DFT results

In the lab, CaMn2Bi2 (P-3m1) shows a = 4.629, c = 7.628 Å (trigonal La2O3-type, single crystal, 296 K, single-crystal XRD). With r²SCAN, we obtain for CaMn2Bi2 [P-3m1] (remark: not the ground state) a lattice constant a of 4.674 angstrom, a cell length c of 7.666 angstrom, a mass density of 6.503 g/cc and a mean nearest-neighbour distance of 2.958 angstrom. With r2SCAN+rVV10, we obtain for W2SiTeSe5 [P2, monoclinic] a V/N of 27.0 Å^3/atom. With r2SCAN+rVV10, we obtain for C14H18O4 [P21, monoclinic] a ΔE(VB1–VB2) of 0.00 eV. With r²SCAN, we obtain for RbGeF5 [P4/mmm, tetragonal] a formation enthalpy of -2.85 eV per atom. Calculations on La3Pt4Si4 [Immm, orthorhombic] with r²SCAN (remark: metallic, and in good metals electrons carry most of the heat) yield a Pugh's ductility index (B/G) of 2.83, a longitudinal elastic wave velocity (vl) of 4.37 km/s, a transverse elastic wave velocity vt of 2.14 km/s, a mean acoustic wave velocity of 2.40 km/s, a Debye temperature (ΘD) of 262 K and a minimum lattice thermal conductivity κ_min of 0.64 W/(m K). Calculations on orthorhombic Bi2S3 with r2SCAN+rVV10 (remark: without LO-TO splitting) yield a maximum zone-center phonon frequency (no LO-TO splitting) of 305 1/cm. Calculations on K2Cu4Co2S5 [I4/mmm, tetragonal] (double counting: fixed, bands: r2scan, kelvin: 600) with r2SCAN+DMFT at 600 K with a fixed double counting yield a share of the density of states projected onto magnetic ions at the poorer gap edge in dynamical mean-field theory (0 if there is no gap or a wide band sets it) of 0.00 %. With r2SCAN+U, we obtain for CrSnO4 [C2/m, monoclinic] a one-dimensional rms displacement of Cr atoms at 298 K of 0.056 angstrom, a one-dimensional rms displacement of Sn atoms at 298 K of 0.055 angstrom and a one-dimensional rms displacement of O atoms at 298 K of 0.071 angstrom. Calculations on bromine incorporated on the selenium sublattice in SnSe [I4/mmm, tetragonal] (1-in-18 replacement) with HSE06 yield an energy of substitution of 0.29 eV. With HSE06, we obtain for beryllium incorporated on the magnesium sublattice in ordered Mg0.25Cd0.5Zn0.25Te [Pmm2, orthorhombic] (1-in-4 replacement) a calculated largest energy gap near the Fermi level of 2.094 eV and a calculated HOMO-LUMO gap of 2.094 eV. Calculations on Cu3Au3As2 [Fmmm, orthorhombic] with r²SCAN yield a V/N of 26.1 Å^3/atom. With r2SCAN+rVV10 with HSE06 band edges, we obtain for aluminum incorporated on the tin sublattice in Ba3SnTeS4 [Cmcm, orthorhombic] (in the growth regime where the defect forms most readily) (remark: further charges may be stable) a defect formation energy at the valence band maximum (q = +1) of 0.74 eV, a defect formation energy at the valence band maximum (q = 0) of 0.44 eV and a defect formation energy at the valence band maximum (q = -1) of 0.96 eV. With HSE06, we obtain for ErAgP2Se6 [P-31c, trigonal] (remark: 4f levels left out) a calculated minimum vertical gap between the valence and conduction bands of 2.59 eV. With HSE06, we obtain for TiTaMnNi [F-43m, cubic] (+1% (001) biaxial strain) a softest optical mode frequency at q = 0 (negative if unstable) of 158.1 1/cm. As measured, MgTi2O5 (Cmcm) has a volume of 11.37 Å³/atom (diffraction). Calculations on karrooite (MgTi2O5) [Cmcm] with MS2 yield a V/N of 11.3 Å^3/atom. With r2SCAN+U, we obtain for BaYMn2O5 [P4/nmm, tetragonal] a one-dimensional rms displacement of Ba atoms at 298 K of 0.088 angstrom, a one-dimensional rms displacement of Y atoms at 298 K of 0.069 angstrom, a one-dimensional rms displacement of Mn atoms at 298 K of 0.063 angstrom and a one-dimensional rms displacement of O atoms at 298 K of 0.091 angstrom. Calculations on silicon incorporated on the gallium sublattice in CaMg5Ga2 [Immm, orthorhombic] (1-in-6 replacement) with PBEsol yield an energy of substitution of 0.06 eV. Calculations on Hf5MoN6 [C2/m, monoclinic] with r²SCAN yield a bulk modulus of 284 GPa. Calculations on Cs2NaAlBr6 [P-3m1, trigonal] with r2SCAN+rVV10 yield a conduction-band effective mass parallel to the ab plane of 0.43 m0 and an electron effective mass along the c axis of 1.0 m0. With r2SCAN and r2SCAN+rVV10, we obtain for NdBr3 [Cmcm, orthorhombic] a total (electronic + ionic) dielectric constant of 8.2. With r²SCAN, we obtain for BaAu6Si2 [P4/mmm, tetragonal] a bare Drude plasma energy of 4.91 eV, a minimum principal-axis bare plasma energy ħω_p,min of 4.20 eV, an energy of the lowest-lying plasmon of 11.38 eV, a plasmonic quality factor −ε1/ε2 at 633 nm of 0.17, a solar absorptance αs (opaque) of 37 % and a VLT (10 nm film) of 22 %. With HSE06, we obtain for PrPaC2 [R-3m, rhombohedral] (remark: 4f moments left out) a magnetic moment of 0.00 μ_B/atom. Calculations on ordered In0.4Ga0.2Al0.4Sb [Imm2, orthorhombic] with PBEsol yield a directional harmonic mean hole mass ⟨1/mh*⟩⁻¹ of 0.064 m0, a G_VRH of 25.76 GPa, a Hill-averaged Young's modulus of 65.69 GPa, a polycrystalline Poisson's ratio ν (Hill average) of 0.275 and an empirical Vickers hardness estimate of 3.890 GPa. Calculations on Ag3Zn5 [Cmmm, orthorhombic] with r²SCAN yield an Ag 4d contribution to N(EF) in states per eV per Ag atom of 0.030 and a Zn 3d contribution to N(EF) in states per eV per Zn atom of 0.004.